Calculated properties

1. MnPt6Ge [P4/mmm]: r2SCAN elastic stiffness constant C11 301 GPa, elastic stiffness constant C12 195 GPa, elastic stiffness constant C13 185 GPa, elastic stiffness constant C33 305 GPa, elastic stiffness constant C44 80.8 GPa, elastic stiffness constant C66 97.0 GPa
2. LiSiBO4 [I-4, no. 82]: r2SCAN elastic stiffness constant C11 196 GPa, elastic stiffness constant C12 22.2 GPa, elastic stiffness constant C13 77.1 GPa, elastic stiffness constant C33 184 GPa, elastic stiffness constant C44 92.6 GPa, elastic stiffness constant C66 80.4 GPa
3. Zn3MnS4 [P3m1]: r2SCAN and HSE06 elastic stiffness constant C11 113 GPa, elastic stiffness constant C12 54.2 GPa, elastic stiffness constant C13 46.6 GPa, elastic stiffness constant C33 139 GPa, elastic stiffness constant C44 24.1 GPa, elastic stiffness constant C14 -0.3 GPa
4. BiMgF5 [C2/c]: r2SCAN elastic stiffness constant C11 138 GPa, elastic stiffness constant C12 23.0 GPa, elastic stiffness constant C13 58.6 GPa, elastic stiffness constant C22 137 GPa, elastic stiffness constant C23 63.6 GPa, elastic stiffness constant C33 120 GPa
5. Sc4SnTe4 [C2/m, no. 12]: r2SCAN+rVV10 elastic stiffness constant C11 78.6 GPa, elastic stiffness constant C12 34.1 GPa, elastic stiffness constant C13 25.8 GPa, elastic stiffness constant C22 87.8 GPa, elastic stiffness constant C23 21.3 GPa, elastic stiffness constant C33 103 GPa
6. La6Ru2Ag [C2/m, no. 12]: r2SCAN elastic stiffness constant C46 -1.2 GPa
7. Fe5CuAl6 [Cmmm, no. 65]: r2SCAN elastic stiffness constant C11 203 GPa, elastic stiffness constant C12 121 GPa, elastic stiffness constant C13 98.2 GPa, elastic stiffness constant C22 206 GPa, elastic stiffness constant C23 94.5 GPa, elastic stiffness constant C33 194 GPa
8. terlinguaite (Hg2OCl): r2SCAN+rVV10 (remark: elastically unstable) elastic stiffness constant C44 -4.7 GPa, elastic stiffness constant C55 15.9 GPa, elastic stiffness constant C66 7.0 GPa, elastic stiffness constant C15 1.8 GPa, elastic stiffness constant C25 -0.9 GPa, elastic stiffness constant C35 4.0 GPa
9. Ta2Se2S [P2_1/m, no. 11]: r2SCAN elastic stiffness constant C11 134 GPa, elastic stiffness constant C12 42.8 GPa, elastic stiffness constant C13 57.8 GPa, elastic stiffness constant C22 176 GPa, elastic stiffness constant C23 58.0 GPa, elastic stiffness constant C33 157 GPa
10. RbAuI6 [P-1, no. 2]: r2SCAN+rVV10 elastic stiffness constant C44 6.6 GPa, elastic stiffness constant C55 10.3 GPa, elastic stiffness constant C66 8.3 GPa, elastic stiffness constant C14 1.6 GPa, elastic stiffness constant C15 1.9 GPa, elastic stiffness constant C16 1.2 GPa
11. BaCaZnP2 [Cmc21]: r2SCAN+rVV10 and r2SCAN elastic stiffness constant C11 120 GPa, elastic stiffness constant C12 41.5 GPa, elastic stiffness constant C13 27.9 GPa, elastic stiffness constant C22 104 GPa, elastic stiffness constant C23 35.8 GPa, elastic stiffness constant C33 70.5 GPa
12. HfTi2TaN4 [P2/m, no. 10]: r2SCAN elastic stiffness constant C44 213 GPa, elastic stiffness constant C55 208 GPa, elastic stiffness constant C66 177 GPa, elastic stiffness constant C15 -51.2 GPa, elastic stiffness constant C25 54.5 GPa, elastic stiffness constant C35 5.3 GPa
13. TiTa3S6 [P6_322, no. 182]: r2SCAN elastic stiffness constant C11 229 GPa, elastic stiffness constant C12 56.1 GPa, elastic stiffness constant C13 49.8 GPa, elastic stiffness constant C33 162 GPa, elastic stiffness constant C44 68.6 GPa
14. La4PdIn [F-43m, no. 216]: r2SCAN elastic stiffness constant C11 67.9 GPa, elastic stiffness constant C12 34.7 GPa, elastic stiffness constant C44 15.6 GPa
15. Ca2GeP2 [P21/c]: r2SCAN elastic stiffness constant C44 33.2 GPa, elastic stiffness constant C55 29.4 GPa, elastic stiffness constant C66 32.7 GPa, elastic stiffness constant C15 6.9 GPa, elastic stiffness constant C25 -13.3 GPa, elastic stiffness constant C35 10.6 GPa
16. La4Zn2N [C2/m, no. 12]: r2SCAN elastic stiffness constant C11 59.3 GPa, elastic stiffness constant C12 30.7 GPa, elastic stiffness constant C13 45.6 GPa, elastic stiffness constant C22 65.4 GPa, elastic stiffness constant C23 40.3 GPa, elastic stiffness constant C33 75.2 GPa
17. AgMgVO4 [I-4, no. 82]: r2SCAN elastic stiffness constant C11 78.0 GPa, elastic stiffness constant C12 45.2 GPa, elastic stiffness constant C13 55.6 GPa, elastic stiffness constant C33 79.9 GPa, elastic stiffness constant C44 17.5 GPa, elastic stiffness constant C66 17.8 GPa
18. Zr4AuN2 [Cmcm, no. 63]: r2SCAN elastic stiffness constant C44 73.4 GPa, elastic stiffness constant C55 118 GPa, elastic stiffness constant C66 117 GPa
19. Y2Ag2Zn3 [C2/m]: r2SCAN elastic stiffness constant C46 -1.7 GPa
20. MnFeP4O12 [C2/c, no. 15]: r2SCAN+U elastic stiffness constant C46 -8.4 GPa
21. Ba2PtF6 [Cmce, no. 64]: r2SCAN elastic stiffness constant C44 24.4 GPa, elastic stiffness constant C55 8.2 GPa, elastic stiffness constant C66 8.2 GPa
22. h-BN: r2SCAN+rVV10 elastic stiffness constant C11 928 GPa, elastic stiffness constant C12 203 GPa, elastic stiffness constant C13 0.8 GPa, elastic stiffness constant C33 37.3 GPa, elastic stiffness constant C44 6.0 GPa; vs expt.: C11 = 811 GPa (hexagonal layered, inelastic x-ray scattering), C12 = 150 GPa (hexagonal, pyrolytic), C33 = 27 GPa (hexagonal layered, inelastic x-ray scattering), C44 = 6.2 GPa (hexagonal, Raman spectroscopy)
23. CaAg2AlF8 [P2/m, no. 10]: r2SCAN elastic stiffness constant C11 30.5 GPa, elastic stiffness constant C12 22.9 GPa, elastic stiffness constant C13 28.0 GPa, elastic stiffness constant C22 142 GPa, elastic stiffness constant C23 26.6 GPa, elastic stiffness constant C33 50.1 GPa
24. AgMgP2O7 [C2, no. 5]: r2SCAN and HSE06 elastic stiffness constant C46 16.5 GPa